1. C54-titanium disilicide, uniaxially strained by -1.5% along [010]: DFT-PBEsol atomic volume 13.6 Å³/atom [measured: unstrained TiSi2 (Fddd): volume = 14.14 Å³/atom (diffraction)]
2. AuCu3-type YIn3 (Pm-3m): AM05 density of states within about 0.2 eV of the Fermi energy 0.472 states/eV per atom
3. CuAu-ordered GaAs0.5P0.5: PBEsol+D3 Voigt–Reuss–Hill shear modulus 45.84 GPa, isotropic Young's modulus in the Voigt–Reuss–Hill (VRH) scheme 115.9 GPa, GaAs–GaP mixing energy (F-43m endmembers as reference) 6.585 meV/atom, ν_H 0.264, longitudinal wave speed c_L in a polycrystal 5.484 km s⁻¹, polycrystalline transverse sound velocity 3.105 km s⁻¹
4. ScNiSn (Pnma): DFT (r2SCAN) atomic volume 18.0 Å³/atom [measured: volume = 18.03 Å³/atom (diffraction)]